Laboratory data

## CrO2F2 (P21/c, 20 atoms per cell, 153 K, diffraction)
Measured results
volume of the conventional unit cell: 250 Å³

## Pb3O4 (Pbam, 28 atoms per cell, 140 K, diffraction)
Measured results
volume of the conventional unit cell: 509 Å³

## Y5(SiSb)2 (Cmce, 36 atoms per cell)
Measured results
volume of the conventional unit cell: 920 Å³

## GeSe (orthorhombic Pnma, Pnma, Z = 4, 300 K, Pnma setting, powder XRD)
Measured results
volume of the conventional unit cell: 182 Å³

## Nb3CoS6 (P6322, 20 atoms per cell, single crystal, 1.5 K, single-crystal neutron diffraction)
Measured results
volume of the conventional unit cell: 339 Å³

## NaLiFePO4F (Pnma, 72 atoms per cell, 300 K, diffraction)
Measured results
volume of the conventional unit cell: 800 Å³

## Na5NpO6 (C2/m, Z = 2, 298 K, diffraction)
Measured results
volume of the conventional unit cell: 314 Å³

## TlBiS2 (R-3m, hexagonal axes, Z = 3, x-ray diffraction)
Measured results
volume of the conventional unit cell: 319 Å³